triclinic Bi7O18Ta3 (P1, #1), point defect N_O, position 1a, x/a = 0.12, y/b = 0.51, z/c = 0.43 by r2SCAN with HSE06 band edges => transition level (+1/−1) above Ev 1.03 eV, transition level (+1/−1) below Ec 2.63 eV
monoclinic FeMg2O6Ta (P2_1/m, #11) by HSE06 => calculated min. direct gap 3.75 eV, calculated band-gap energy (incl. SOC) 3.67 eV
HfZrO4 (Pc), Al on Hf's site next to La on Hf's site, an ordered alloy by r2SCAN (remark: the host may rearrange around Al_Hf–La_Hf(0)) => metastable acceptor level (0/−1) above Ev 0.92 eV
orthorhombic Gd4Si5Zn3 (Pmm2, #25) by r2SCAN => dNN(Zn–Si) 2.34 Å, shortest Si–Si distance 2.35 Å, dNN(Gd–Si) 3.08 Å
trigonal Pb2Se3Sn (P-3m1, #164) by HSE06 => calculated min. direct gap 0.390 eV; vs measured: Pb2Se3Sn (alloy, Fm-3m): band gap 0.1 eV (film, doped, 2 K, infrared Landau-level magneto-spectroscopy)
F-43m CdS(110) on Fd-3m Y2Ti2O7(110) by r2SCAN+rVV10 with HSE06 band edges => valence band offset (CdS relative to Y2Ti2O7) 1.41 eV, conduction band offset (CdS relative to Y2Ti2O7) -0.978 eV
trigonal Ag2SbZn (P-3m1, #164) by r2SCAN+rVV10 => calculated band gap 0.00 eV
monoclinic dirubidium rhodizonate (C2/m, #12) by r2SCAN => band-gap shift per unit pressure -101 meV/GPa, calculated change in band gap per unit volumetric strain 1.99 eV, calculated rate of change of the minimum vertical gap with the natural logarithm of volume 2.02 eV, K 19.8 GPa
orthorhombic Be2S3Zn (Fdd2, #43) by r2SCAN => Vzz at the Zn nucleus 0.73 ×10²¹ V/m², Zn quadrupolar asymmetry parameter ηQ 0.28, magnitude of CQ(Zn) 2.17 MHz, highest zero-field quadrupole resonance frequency of the Zn nuclei 0.640 MHz
monoclinic K2PtS15 (Cc, #9) by r2SCAN+rVV10 => number of 3p electrons per potassium atom in filled states 6.0, barycentre of the filled part of the K 3p band referenced to the valence band edge Ev -13.55 eV, number of 5d electrons per platinum atom in filled states 8.5, barycentre of the filled part of the Pt 5d band referenced to the valence band edge Ev -3.54 eV, number of 3p electrons per sulfur atom in filled states 4.2, barycentre of the filled part of the S 3p band referenced to the valence band edge Ev -3.36 eV
tetragonal Bi3Pd12Si (P4/mmm, #123) by r2SCAN => average partial charge on palladium by Bader partitioning -0.21 e, average partial charge on silicon by Bader partitioning 0.62 e, average partial charge on bismuth by Bader partitioning 0.64 e
tetragonal Ca2Cl7Cs2K (I4/mmm, #139) by r2SCAN+rVV10 shifted to the HSE06 gap => direct-transition absorption onset at α = 1 × 10⁴ cm⁻¹ 6.62 eV, calculated onset–gap separation (E_onset − E_gap) 0.23 eV, direct-transition absorption onset at α = 10 × 10⁴ cm⁻¹ 7.32 eV, linear absorption coefficient (direct transitions, 589 nm) 0.00 per μm, photovoltaic efficiency limit of a 0.5 μm film from direct optical transitions 0.0 %
Cs2FeSe2 (Ibam) by r2SCAN => θD^el 125.0 K
Pnma Sr3GeO(100) on Ia-3 Lu2O3(110) by r2SCAN+rVV10 => ideal work of separation 1.07 J m-2, shortest interatomic distance across the interface 2.32 Å, interfacial dipole energy 0.275 eV
tetragonal Ge2Pd2Sr (I4/mmm, #139) by r2SCAN => ρ × λ (worst axis) 12.9 ×10⁻¹⁶ Ω m²
tetragonal C8H24N2O4S (P4_2/nmc, #137) by r2SCAN+rVV10 shifted to the HSE06 gap => direct-transition absorption onset at α = 1 × 10⁴ cm⁻¹ 7.42 eV, calculated onset–gap separation (E_onset − E_gap) 1.56 eV, direct-transition absorption onset at α = 10 × 10⁴ cm⁻¹ 8.90 eV, linear absorption coefficient (direct transitions, 589 nm) 0.00 per μm, photovoltaic efficiency limit of a 0.5 μm film from direct optical transitions 0.0 %
rhombohedral PtTe6 (R-3, #148) by r2SCAN+rVV10 => bulk modulus B0 62 GPa
YSb(100) on a triclinic HfZrO4(110) [baddeleyite (110)] substrate by r2SCAN+rVV10 => shortest interatomic distance across the interface 2.24 Å, interfacial dipole energy 1.33 eV
NdZn(110) on a TiC(100) substrate by r2SCAN+rVV10 => ideal work of separation 2.44 J m-2, shortest interatomic distance across the interface 2.05 Å, Φ(NdZn) − Φ(TiC) -1.27 eV
tetragonal B2Mg2Rh5V (P4/mbm, #127) by r2SCAN => volumetric mass density 8.31 g/cm³, energy relative to competing phases 4 meV/atom, cohesion energy 5.35 eV/atom, density of states at the Fermi level 0.27 per eV per atom
KCaSbI6 (P312) by r2SCAN+rVV10 => mean Bader atomic volume of potassium 22.9 Å^3, mean Bader atomic volume of calcium 14.5 Å^3, mean Bader atomic volume of antimony 23.1 Å^3, mean Bader atomic volume of iodine 54.5 Å^3
amorphous Ge30In6Se64 by r2SCAN with HSE06's shift (remark: a learned potential made the glass) => real part of the refractive index at 1550 nm 2.580
monoclinic BiSb3Sn2Te8 (Cm, #8), neutral point defect V_Te (site 6 of 8), periodic cell with 42 atoms by DD-RSH-CAM => calculated energy of the lowest unoccupied state relative to the highest occupied state 0.195 eV
tetragonal Al2MgN4Si (I-42m, #121) by r2SCAN => average volume per atom 10.5 Å³ per atom
P42/nmc ZrO2(100) on Pnma ScAlO3(001) by r2SCAN+rVV10 => ideal work of separation 2.15 J m-2, shortest interatomic distance across the interface 2.04 Å, interfacial dipole energy -0.92 eV
orthorhombic Co2Sc3Si7 (Cmmm, #65) by r2SCAN => plasma frequency 4.00 eV, rms electron group velocity at EF 4.28 ×10⁵ m/s, ρ0 × λ 14.1 ×10⁻¹⁶ Ω m², lowest Drude plasma frequency 2.71 eV, maximum plasma frequency 4.54 eV, ρλ along the most favorable axis 11.0 ×10⁻¹⁶ Ω m²
trigonal Cd3SeTe5Zn3 (P3m1, #156) by r2SCAN+D4+SOC => average volume per atom 30.4 Å³ per atom
La2NiAuZn (P21/m) by r2SCAN => dNN(Ni–Zn) 2.50 Å, dNN(La–Ni) 2.73 Å, dNN(Au–Zn) 2.80 Å
orthorhombic Cd7CrCu16S16Sn8Te16 (Fmm2, #42) by r2SCAN+rVV10 => average volume per atom 24.9 Å³ per atom
AgInGa5 (P4/mmm), -1.2% biaxial strain in the (110) plane by PBEsol => average DOS within approximately ±0.2 eV of the Fermi level 0.384 states/eV per atom, strain energy -0.616 meV/atom, average in-plane normal stress (+ tensile, − compressive) -0.081 GPa
monoclinic As2AuIn (P2/m, #10) by PET-OMat-S (machine-learned potential) => GH 18.66 GPa, Young's modulus (Voigt–Reuss–Hill average) 48.71 GPa, νH 0.305, aggregate compressional wave velocity VP 2.846 km/s, S-wave velocity of the polycrystalline material 1.506 km/s, θD^el 175.5 K
W2IrPt (Pmm2) by r2SCAN => reflectance at 450 nm 53 %, reflectance at 550 nm 52 %, reflectance at 633 nm 50 %, reflectance at 650 nm 50 %